Simulation summary

Heusler AlHfPd2 / r2SCAN, harmonic / lowest zone-center optical phonon frequency from r2SCAN (imaginary modes shown as negative) 74 1/cm / highest zone-centre mode frequency from r²SCAN, neglecting LO–TO splitting 238 1/cm / minimum r2SCAN phonon frequency at cell-doubling zone-boundary points (negative if imaginary) 36 1/cm / largest imaginary phonon frequency (r2SCAN, given as negative, 0 if none) 0 1/cm / maximum phonon wavenumber at the r2SCAN level 266 1/cm / average phonon frequency ⟨ω⟩ calculated with r2SCAN 134 1/cm
RuScSb (Pnma, #62), element: Sb / r2SCAN, harmonic / lowest zone-center optical phonon frequency from r2SCAN (imaginary modes shown as negative) 66 1/cm / highest zone-centre mode frequency from r²SCAN, neglecting LO–TO splitting 257 1/cm / minimum r2SCAN phonon frequency at cell-doubling zone-boundary points (negative if imaginary) 55 1/cm / largest imaginary phonon frequency (r2SCAN, given as negative, 0 if none) 0 1/cm / maximum phonon wavenumber at the r2SCAN level 268 1/cm / average phonon frequency ⟨ω⟩ calculated with r2SCAN 171 1/cm
NaLi5As2 (P4/mmm), at: M / r2SCAN, harmonic / lowest zone-center optical phonon frequency from r2SCAN (imaginary modes shown as negative) 69 1/cm / highest zone-centre mode frequency from r²SCAN, neglecting LO–TO splitting 430 1/cm / minimum r2SCAN phonon frequency at cell-doubling zone-boundary points (negative if imaginary) -55 1/cm / largest imaginary phonon frequency (r2SCAN, given as negative, 0 if none) -55 1/cm / maximum phonon wavenumber at the r2SCAN level 453 1/cm / ω_min(M) (r²SCAN, negative if imaginary) -55 1/cm
β-Cu2BaS2, element: Cu / r2SCAN+rVV10, harmonic / lowest zone-center optical phonon frequency from r2SCAN (imaginary modes shown as negative) 77 1/cm / highest zone-centre mode frequency from r²SCAN, neglecting LO–TO splitting 303 1/cm / minimum r2SCAN phonon frequency at cell-doubling zone-boundary points (negative if imaginary) 54 1/cm / largest imaginary phonon frequency (r2SCAN, given as negative, 0 if none) 0 1/cm / maximum phonon wavenumber at the r2SCAN level 303 1/cm / average phonon frequency ⟨ω⟩ calculated with r2SCAN 147 1/cm
Ni2ZnNaO4 (C2/m, #12) / r2SCAN, harmonic / lowest zone-center optical phonon frequency from r2SCAN (imaginary modes shown as negative) 133 1/cm / highest zone-centre mode frequency from r²SCAN, neglecting LO–TO splitting 577 1/cm / minimum r2SCAN phonon frequency at cell-doubling zone-boundary points (negative if imaginary) 103 1/cm / largest imaginary phonon frequency (r2SCAN, given as negative, 0 if none) 0 1/cm / maximum phonon wavenumber at the r2SCAN level 616 1/cm / average phonon frequency ⟨ω⟩ calculated with r2SCAN 327 1/cm
SnPbCa2Se4 (Cmmm, #65) / r2SCAN+rVV10, harmonic / lowest zone-center optical phonon frequency from r2SCAN (imaginary modes shown as negative) 48 1/cm / highest zone-centre mode frequency from r²SCAN, neglecting LO–TO splitting 215 1/cm / minimum r2SCAN phonon frequency at cell-doubling zone-boundary points (negative if imaginary) 36 1/cm / largest imaginary phonon frequency (r2SCAN, given as negative, 0 if none) 0 1/cm / maximum phonon wavenumber at the r2SCAN level 215 1/cm / average phonon frequency ⟨ω⟩ calculated with r2SCAN 117 1/cm
BiSbS2Cl2 (Pmc21) / r2SCAN+rVV10, harmonic / lowest zone-center optical phonon frequency from r2SCAN (imaginary modes shown as negative) 28 1/cm / highest zone-centre mode frequency from r²SCAN, neglecting LO–TO splitting 337 1/cm / minimum r2SCAN phonon frequency at cell-doubling zone-boundary points (negative if imaginary) 17 1/cm / largest imaginary phonon frequency (r2SCAN, given as negative, 0 if none) 0 1/cm / maximum phonon wavenumber at the r2SCAN level 337 1/cm / average phonon frequency ⟨ω⟩ calculated with r2SCAN 158 1/cm
Al2Sc (P6/mmm, #191) / r2SCAN, harmonic / lowest zone-center optical phonon frequency from r2SCAN (imaginary modes shown as negative) 149 1/cm / highest zone-centre mode frequency from r²SCAN, neglecting LO–TO splitting 382 1/cm / minimum r2SCAN phonon frequency at cell-doubling zone-boundary points (negative if imaginary) 79 1/cm / largest imaginary phonon frequency (r2SCAN, given as negative, 0 if none) 0 1/cm / maximum phonon wavenumber at the r2SCAN level 409 1/cm / average phonon frequency ⟨ω⟩ calculated with r2SCAN 240 1/cm
LiOH (I41/acd, #142) / r2SCAN, harmonic / lowest zone-center optical phonon frequency from r2SCAN (imaginary modes shown as negative) 144 1/cm / highest zone-centre mode frequency from r²SCAN, neglecting LO–TO splitting 3709 1/cm / minimum r2SCAN phonon frequency at cell-doubling zone-boundary points (negative if imaginary) 106 1/cm / largest imaginary phonon frequency (r2SCAN, given as negative, 0 if none) 0 1/cm / maximum phonon wavenumber at the r2SCAN level 3709 1/cm / average phonon frequency ⟨ω⟩ calculated with r2SCAN 812 1/cm; vs observed: LiOH (P4/nmm): highest zone-centre phonon 3678 cm⁻¹ (powder, infrared absorption)
Sn2PbLa (P4/mmm, #123) / r2SCAN, harmonic / lowest zone-center optical phonon frequency from r2SCAN (imaginary modes shown as negative) 45 1/cm / highest zone-centre mode frequency from r²SCAN, neglecting LO–TO splitting 134 1/cm / minimum r2SCAN phonon frequency at cell-doubling zone-boundary points (negative if imaginary) -31 1/cm / largest imaginary phonon frequency (r2SCAN, given as negative, 0 if none) -31 1/cm / maximum phonon wavenumber at the r2SCAN level 134 1/cm
Sc2LuO3Cl3 (Pmmn, #59) / r2SCAN+rVV10, harmonic / lowest zone-center optical phonon frequency from r2SCAN (imaginary modes shown as negative) 56 1/cm / highest zone-centre mode frequency from r²SCAN, neglecting LO–TO splitting 677 1/cm / minimum r2SCAN phonon frequency at cell-doubling zone-boundary points (negative if imaginary) 22 1/cm / largest imaginary phonon frequency (r2SCAN, given as negative, 0 if none) 0 1/cm / maximum phonon wavenumber at the r2SCAN level 677 1/cm / average phonon frequency ⟨ω⟩ calculated with r2SCAN 284 1/cm